* Ca2SiS4 [Pnma]: an estimate of Eu²⁺'s light (r²SCAN+U ΔSCF and a learned potential's force constants, scaled to measurement) Eu²⁺ 5d-4f PL energy (est.) 1.93 eV